[HSE06] Nd2Mo4O15 (space group P-1): volume = 16 Å³/atom; vs measured: volume = 15.33 Å³/atom (293 K, diffraction)
[HSE06] tetragonal Rb2TeAt6 (space group No. 87): energy of formation = -1.1 eV/atom